First-principles data

Q: What does DFT-HSE06 give for LiBaPu₂Br₈ [No. 10]?
A: The computed bandgap is 0.17 eV.

Task: estimate the PBEsol+D3 result for CdBe₂SeS₂ [No. 9].
Answer: computed bandgap 2.63 eV

Q: What does DFT-HSE06 give for FeZrF6 [Immm]?
A: The computed bandgap is 3.78 eV.

Task: estimate the r2SCAN+D3(BJ) result for Pd₃InCu₂ [No. 164].
Answer: computed bandgap 0.00 eV

Task: estimate the DFT-r2SCAN result for Bi3Al5S12 [Ia-3d].
Answer: computed bandgap 2.39 eV

Q: What does HSE03 give for the (110) surface of Mg4Pd5Au [P4/mmm] (9.1 Å film)?
A: The computed bandgap is 0.00 eV.

Q: What does HSE12s+SOC give for Sr₄SbTe₂Cl [No. 139]?
A: The computed bandgap is 1.57 eV.

Q: What does DFT-HSE06 give for dolomite-type BaB₂SnO₆?
A: The computed bandgap is 5.74 eV.

Task: estimate the DFT-HSE06 result for CsPbIBr₂ [No. 127].
Answer: computed bandgap 2.15 eV

Task: estimate the DFT-r2SCAN result for Y2CoIrZn [Imm2].
Answer: computed bandgap 0.00 eV

Task: estimate the DFT-HSE06 result for C₂₆H₃₂N₈O₆S₂ [No. 2].
Answer: computed bandgap 3.62 eV

Task: estimate the DFT-HSE06 result for AgVO₃ [No. 11].
Answer: computed bandgap 2.90 eV

Task: estimate the RS-DDH+SOC result for SrPbHf₂O₆ [No. 44] (lattice parameters set to BaPbHf₂O₆ values).
Answer: computed bandgap 4.85 eV

Q: What does DFT-HSE06 give for CuInZrSeS₂ [No. 63]?
A: The computed bandgap is 1.09 eV.

Q: What does DFT-HSE06 give for LuSAt [No. 59]?
A: The computed bandgap is 2.98 eV.

Q: What does DFT-HSE06 give for K2NdTmS4 [P2/m] (remark: 4f levels left out)?
A: The computed bandgap is 3.13 eV.

Q: What does DFT-HSE06 give for ZrSnSe3 [C2/m]?
A: The computed bandgap is 1.14 eV.
In experiments on ZrSnSe3 (orthorhombic needle-like phase, Pnma), the band gap is 1.0 eV (single crystal, 300 K, spectroscopic ellipsometry).

Q: What does HISS give for the (11-20) surface of CoNiCu3 [R3m] (3.7 Å film)?
A: The computed bandgap is 0.00 eV.

Task: estimate the DFT-r2SCAN result for Ba₃Cu₂Al₂F₁₆ [No. 4].
Answer: computed bandgap 1.70 eV

Task: estimate the DFT-HSE06 result for LaMnF₅ [No. 15].
Answer: computed bandgap 5.44 eV

Q: What does DFT-HSE06 give for Ag₄Al₃GaTe₈ [No. 8] (uniaxial strain ∥ [001]: -3%) (remark: doubtful)?
A: The computed bandgap is 0.33 eV.

Task: estimate the DFT-HSE06 result for Cd3TeS2 [Fdd2].
Answer: computed bandgap 1.67 eV

Q: What does DFT-HSE06 give for C₉H₁₃Cl₂N₃O₄PtS [No. 2]?
A: The computed bandgap is 2.64 eV.

Task: estimate the GW (G₀W₀@HSE06) result for InAl3P4 [Amm2].
Answer: computed bandgap 2.35 eV

Q: What does HSE06+D3 give for C₄Cl₃CoO₄Si [No. 146] (uniaxial strain ∥ [112̄0]: +1.5%)?
A: The computed bandgap is 5.42 eV.

Task: estimate the DFT (LDA) result for CsAuS₃ [No. 15].
Answer: computed bandgap 1.84 eV

Task: estimate the DFT-PBEsol result for Y₂NS [No. 194].
Answer: computed bandgap 0.00 eV

Task: estimate the DFT-HSE06 result for K4Ce3HfS8 [R-3m].
Answer: computed bandgap 0.00 eV

Q: What does PBE0 give for Li₂WO₄-I?
A: The computed bandgap is 7.67 eV.
In experiments on it, the optical gap is 4.1 eV (direct-transition Tauc fit, Kubelka-Munk Tauc plot).

Task: estimate the DFT-r2SCAN result for Ca₄GeSb [No. 123].
Answer: computed bandgap 0.00 eV

Task: estimate the evGW0@r2SCAN result for InGa₃BP₅ [No. 160] (biaxially strained by -2.25% in the (112̄0) plane) (remark: doubtful: the result may owe much to the strain of another method's geometry).
Answer: computed bandgap 0.85 eV

Task: estimate the DFT-HSE06 result for Cs₂Rb₃CuSb₂ [No. 166].
Answer: computed bandgap 1.60 eV